DFT results

We ran HSE06 on Gd2W3O12 (Ia-3d) (remark: the magnetic order is undecided) and found that its net spin moment is 0.0 μB per atom.

We ran PBEsol on orthorhombic Zn$_2$Cd$_3$S$_3$Se$_2$ (Imm2, no. 44) and found that its average electron effective mass is 0.10 m_0.

We ran HSE06 on orthorhombic Sr$_2$InSnSe$_5$ (Cmc2$_1$, no. 36) and found that its computed E$_{gap}$ is 0.0 eV.

We ran r2SCAN on tetragonal Sc$_5$Ni$_2$Sn (I4/mcm, no. 140) and found that its zz component of the Ni electric-field-gradient tensor in its principal axis system is -3.87 ×10²¹ V/m², its η of the EFG at Ni is 0.18, its modulus of the nickel nuclear quadrupole coupling e²Qq/h is 15.1 MHz, its highest NQR transition frequency for Ni is 7.61 MHz, its zz component of the Sn electric-field-gradient tensor in its principal axis system is -3.70 ×10²¹ V/m² and its η of the EFG at Sn is 0.00.

When WMo2Cr (F-43m) is calculated with r2SCAN, the plasma frequency is 5.44 eV, the square root of the mean-square Fermi velocity is 6.49 ×10⁵ m/s, the ρλ is 12.2 ×10⁻¹⁶ Ω m² and the transport spin polarization is -24 %.

When Se on W's site in W7MoSe16 (P-6m2) (site 3k at 0.83 0.17 0.5, in the growth that favours it most) is calculated with r²SCAN+rVV10 with HSE06 band edges, the midgap formation energy is 2.91 eV.

When SrCaIrGa (R3m) is calculated with r²SCAN+rVV10, the Fermi-level density of states g(E$_F$) in the presence of SOC is 0.61 per eV per atom.

When a-Si–Te–Se (8 at.% Si, 14 at.% Te and 78 at.% Se) is calculated with r²SCAN+rVV10 (remark: a learned potential made the glass), the mass density (ρ) is 4.25 g/cc.

We ran r2SCAN on hexagonal Ca$_2$PtGa$_3$ (P6$_3$/mmc, no. 194) and found that its modulus of elasticity in shear is 52.8 GPa, its elastic modulus is 130 GPa, its Poisson's ratio is 0.23, its calculated density is 7.01 g/cc, its bulk modulus is 79.5 GPa and its A^U is 0.08.

We ran r2SCAN on ReO3-type calcium zirconium hexafluoride and found that its modulus of elasticity in shear is 24.2 GPa, its elastic modulus is 64.2 GPa, its Poisson's ratio is 0.33, its calculated density is 2.62 g/cc, its bulk modulus is 61.2 GPa and its A^U is 8.5. When it is measured, the bulk modulus is 37 GPa (300 K).

We ran r2SCAN on monoclinic PdAsO$_4$·H$_2$O (C2/c, no. 15) and found that its net spin moment is 0.0 μB per atom.

When rhombohedral Mn$_4$CrSe$_8$ (R$\bar{3}$m, no. 166) is calculated with HSE06, the computed band gap in one spin channel is 1.78 eV.

We ran r²SCAN shifted to the HSE06 gap on monoclinic BaYBS$_4$ (P2$_1$/m, no. 11) and found that its photon energy hν at the 1 per micron onset of direct absorption is 3.41 eV, its computed absorption onset relative to the band gap is 0.65 eV, its photon energy hν at the 10 per micron onset of direct absorption is 4.21 eV, its optical absorption coefficient for vertical transitions at a wavelength of 589 nm is 0.00 per μm and its ideal solar conversion efficiency of a 0.5 micron thick PV cell without phonon-assisted absorption is 1.6 %.

When monoclinic GeSi$_3$C$_6$ (Cm, no. 8) (external pressure of 15 GPa) is calculated with r2SCAN, the volume is 9 Å³/atom.

When n-type carriers in coesite (silicon(IV) oxide) is calculated with HSE06 + SOC, the peak τ-scaled power factor σS²/τ at 300 K is 2.8 ×10¹⁰ W/(m K² s), the peak τ-scaled power factor σS²/τ at 600 K is 8.0 ×10¹⁰ W/(m K² s) and the peak τ-scaled power factor σS²/τ at 900 K is 14 ×10¹⁰ W/(m K² s).

We ran SevenNet-0 (machine-learned potential) on hexagonal Hf$_3$Rh$_2$AuAl$_3$ (P$\bar{6}$2m, no. 189) (remark: doubtful: it relaxed to a cell whose proportions differ from the given one's by over 8%) and found that its C$_{44}$ is 43.52 GPa, its Hill-averaged Poisson ratio is 0.400, its longitudinal acoustic velocity (polycrystalline average) is 4.293 km/s, its speed of sound (shear waves, polycrystal) is 1.755 km/s and its Debye characteristic temperature from elastic data is 228.5 K.

We ran r²SCAN+U on monoclinic PbV$_6$O$_{11}$ (Cc, no. 9) and found that its valence-band hole effective mass at an angle of 2° to the reciprocal axis a* is 4.5 m_0, its b-axis hole effective mass is 15 m_0 and its hole effective mass m$_h$* at 2° from [001] is 25 m_0.

We ran r2SCAN on Rh$_3$Se$_8$ on top of β-Ga$_2$O$_3$(001) and found that its interfacial energy γ is 1.75 J/m².

When tetragonal In$_3$Al$_2$P$_5$ (I$\bar{4}$m2, no. 119) is calculated with PET-OMAD-S (machine-learned potential), the C$_{44}$ is 45.13 GPa, the Hill-averaged Poisson ratio is 0.294, the empirically estimated Vickers hardness is 5.189 GPa, the longitudinal acoustic velocity (polycrystalline average) is 5.468 km/s, the speed of sound (shear waves, polycrystal) is 2.952 km/s and the Debye characteristic temperature from elastic data is 343.5 K.

When LiNbO3 (Pbcm) is calculated with HSE06, the computed lowest direct bandgap is 4.38 eV and the computed band-gap energy (incl. SOC) is 4.31 eV. Experimentally, LiNbO3 (R3c) has a smallest direct gap of 3.9 eV (single crystal, 298 K, direct transition). Experimentally, LiNbO3 (trigonal, R3c) has a band gap of 4.2 eV (single crystal).

When monoclinic Y$_6$BiSe$_3$S$_2$ (C2/m, no. 12) is calculated with r2SCAN, the band center ε_4p − E$_F$ of occupied Se states is -5.02 eV, the occupation n_3p per S atom is 4.6 and the band center ε_3p − E$_F$ of occupied S states is -5.69 eV.

When tetragonal Fe$_2$PtGe (P4/mmm, no. 123) is calculated with r2SCAN, the partial DOS of Fe 3d states at E$_F$ per eV and Fe atom is 0.67, the partial DOS of Pt 5d states at E$_F$ per eV and Pt atom is 0.39, the partial DOS of Ge 4s states at E$_F$ per eV and Ge atom is 0.049 and the partial DOS of Ge 4p states at E$_F$ per eV and Ge atom is 0.35.

When monoclinic MnAlB (C2/m, no. 12) is calculated with HSEsol, the computed E$_{gap}$ is 0.6 eV.

We ran r2SCAN on monoclinic europium tantalate (C2/c, no. 15) and found that its distance to the convex hull is 0.0 meV atom⁻¹, its energy of cohesion is 6.84 eV atom⁻¹, its calculated density is 8.64 g/cc and its ΔH$_f$ (incl. SOC) is -3.262 eV atom⁻¹.

When the (001) surface of ScPtGe (Pnma) (ending in Sc over PtGe) is calculated with r2SCAN, the outward relaxation of surface Sc atoms relative to the slab center is -0.34 Å.

When the Ca(111)/graphite-type C(0001) interface is calculated with r²SCAN+rVV10 (remark: this method failed its lab check), the ideal work of separation is 0.91 J/m², the work of adhesion (capped at twice the metal surface energy) is 0.91 J/m² and the equilibrium contact angle is 52 degrees.

We ran HSE06 on orthorhombic SrCuScSeS$_2$ (Cmcm, no. 63) and found that its high-frequency relative permittivity is 6.34, its optical refractive index is 2.52, its optical anisotropy Δn is 0.276, its sub-gap reflectivity R is 0.186 and its optical polarizability is 19.5 Å³ per formula unit.

We ran r2SCAN on interstitial H next to interstitial O in α-Al2O3 (R-3c) (remark: the host may rearrange around H_i–O_i(-3)) and found that its binding energy (H$_{i}^{-}$ + O$_{i}^{2-}$ → (H$_{i}$–O$_{i}$)$^{3-}$, positive if bound) is -0.24 eV.

When alpha-KMo$_2$O$_2$(PO$_4$)(P$_2$O$_7$) is calculated with HSE06, the computed lowest direct bandgap is 3.31 eV.

We ran r²SCAN+U+rVV10 on triclinic CsCuMnBr$_6$ (P1, no. 1) and found that its occupation n_4p per Br atom is 5.5 and its Br 4p-band center vs. VBM (occupied states) is -1.91 eV.

We ran r²SCAN with HSE06 band edges on a zinc antisite on the magnesium site (Zn$_{Mg}$) in orthorhombic MgZn$_2$S$_3$ (Imm2, no. 44) (growth conditions giving the lowest defect formation energy) and found that its charge-state 0 formation energy (E$_F$ at the VB maximum) is -0.06 eV.

We ran r²SCAN+U on monoclinic Ag$_2$PbMnF$_8$ (P2/m, no. 10) and found that its modulus of the manganese nuclear quadrupole coupling e²Qq/h is 21.2 MHz and its highest NQR transition frequency for Mn is 6.02 MHz.